According to r2SCAN+rVV10, MgTa2O6(101) with a HoRh(110) overlayer (remark: this method failed a lab check: work of separation) has an ideal work of separation of 1.80 J/m².
At the r2SCAN+SOC level, free carriers (electrons) in cubic AlIn7P8 (space group F-43m, No. 216) shows a maximum power factor divided by relaxation time at 300 K with a Seebeck coefficient magnitude of at least 100 μV/K of 1.3 ×10¹⁰ W/(m K² s) and a maximum power factor divided by relaxation time at 600 K with a Seebeck coefficient magnitude of at least 100 μV/K of 3.4 ×10¹⁰ W/(m K² s).
According to r²SCAN, triclinic IrCu2AgCl8 (space group P-1, No. 2) has a closest Cu–Cl contact distance of 2.22 Å, a closest Ir–Cl contact distance of 2.34 Å and a closest Ag–Cl contact distance of 2.53 Å.
According to HSE06, the (010) face of monoclinic Na2HOBr (space group P2_1/m, No. 11) (7.4 Å slab) has a calculated energy gap of 5.10 eV.
According to r²SCAN, orthorhombic CaLiP (space group Pnma, No. 62) has an elastic constant C11 of 121 GPa, an elastic constant C12 of 22.6 GPa, an elastic constant C13 of 19.8 GPa, an elastic constant C22 of 124 GPa, an elastic constant C23 of 43.0 GPa and an elastic constant C33 of 63.4 GPa.
According to r2SCAN+rVV10, a self-trapped hole in rhombohedral BiI3 (space group R-3) has a self-trapping energy of 0.25 eV, a level energy relative to the VBM (E − E_VBM) of 1.31 eV and a lattice distortion energy of 1.06 eV.
At the r²SCAN level, Sc3Ru (space group Pnma) shows an average interband dielectric loss factor ε″ over the 800–2500 nm band of 40.
At the r²SCAN level, trigonal Ce2CN4 (space group P-3m1, No. 164) (300 K) shows a median heat-carrier speed in the least thermally conductive direction of 2.6 km s⁻¹.
At the r²SCAN level, spinel Rh2MgO4 (space group Fd-3m, No. 227) shows an average self-force constant of Mg of 168 N/m, an average self-force constant of Rh of 511 N/m and an average self-force constant of O of 236 N/m.
According to r2SCAN+rVV10, orthorhombic TlCl (space group Cmcm, No. 63) has a me* along a of 0.31 m_e, a me* along c of 0.36 m_e and a b-axis electron effective mass of 0.38 m_e. Measurements on TlCl (Pm-3m) find an electron mass of 0.56 m_e (polaron mass, cyclotron resonance). Measurements on TlCl (phase not stated) find an electron mass of 0.551 m_e (polaron mass, at 5 K or lower, cyclotron resonance).
At the r²SCAN level, rhombohedral CdNdPO (space group R-3m, No. 166) shows a cadmium electric field gradient (Vzz) of 8.48 ×10²¹ V/m², a ηQ(Cd) of 0.00, a phosphorus electric field gradient (Vzz) of 1.55 ×10²¹ V/m², a ηQ(P) of 0.00, an oxygen electric field gradient (Vzz) of -1.95 ×10²¹ V/m² and a ηQ(O) of 0.00.
At the r2SCAN with HSE06 band edges level, V_Ba in rhombohedral TiBaO3 (space group R3m, No. 160) shows an unpaired electron count at charge +2 of 0.00, an unpaired electron count at charge +1 of 1, an unpaired electron count at charge 0 of 0.00 and an unpaired electron count at charge -2 of 0.00.
At the r2SCAN+rVV10 level, trigonal Mg5CBi2 (space group P-3m1, No. 164) shows an enthalpy of formation of -0.11 eV/atom.
At the r²SCAN level, MnTe2 (space group Pnnm) shows an enthalpy of formation of -0.38 eV/atom. Measurements on MnTe2 (Pa-3) find a formation enthalpy of -124.7 kJ/mol (powder, 298 K, EMF with liquid electrolyte).
According to r²SCAN, monoclinic Zn2Sn2AsBi3 (space group C2, No. 5) has a density ρ of 6.926 g/cm³, a nearest-neighbor distance averaged over all atoms of 2.611 Å, an a-axis length of 14.20 Å, a b lattice parameter of 6.367 Å, a lattice constant c of 6.315 Å and an interaxial angle β in the conventional cell of 116.0 degrees.
According to HSE06+SOC, rhombohedral InNaSe2 (space group R-3m, No. 166) has a 900 K thermoelectric power (TEP) without doping of -515 μV K⁻¹.